{"formula": "CuPaBO5", "sg": "C2/c", "xc": "hybrid DFT (HSE06)", "calculated band gap [eV]": 3.73}
{"formula": "MnTi2Se4", "sg": "C2/m, #12", "case": "two-up, one-down spin sequence", "xc": "AM05", "calculated band gap [eV]": 0.00}
{"formula": "Rb2KRhF6", "sg": "I4/m, #87", "xc": "hybrid DFT (HSE06)", "calculated band gap [eV]": 4.68}
{"formula": "Ag6Al", "sg": "I4/mmm, #139", "xc": "DFT (r2SCAN)", "calculated band gap [eV]": 0.00}
{"formula": "Ca2PtFeN", "sg": "P4/mmm", "xc": "hybrid DFT (HSE06)", "calculated band gap [eV]": 0.00}
{"formula": "CaMn0.25Ti0.75O3", "sg": "Pnma, #62", "case": "chemically disordered alloy", "xc": "hybrid DFT (HSE06)", "calculated band gap [eV]": 3.46}
{"formula": "ordered AlAs0.75Sb0.25", "sg": "R3m, #160", "case": "uniaxial strain ∥ [0001]: +1%", "xc": "hybrid DFT (HSE06)", "calculated band gap [eV]": 1.22}
{"formula": "Sn2CGe", "sg": "R3m", "xc": "hybrid DFT (HSE06)", "calculated band gap [eV]": 0.00}
{"formula": "Sr7CaCoFe7O24", "sg": "R3m, #160", "xc": "hybrid DFT (HSE06)", "calculated band gap [eV]": 0.00}
{"formula": "AgNCO", "sg": "Cmcm, #63", "case": "6 GPa", "xc": "N12-SX", "calculated band gap [eV]": 2.47, "lab value": "AgNCO (Cmcm) at ambient pressure: optical gap 4.0 eV (optical)"}
{"formula": "WSeS", "sg": "P-6m2, #187", "case": "(2,2) superlattice", "xc": "GFN1-xTB (tight binding)", "remark": "doubtful: it relaxed to a cell whose proportions differ from the given one's by over 8%", "calculated band gap [eV]": 1.26, "lab value": "WSeS (P3m1): optical gap 1.9 eV (film, 1 layer, 0 K, photoluminescence)"}
{"formula": "Cr2(PO4)3", "sg": "R-3c", "xc": "hybrid DFT (HSE06)", "calculated band gap [eV]": 0.10}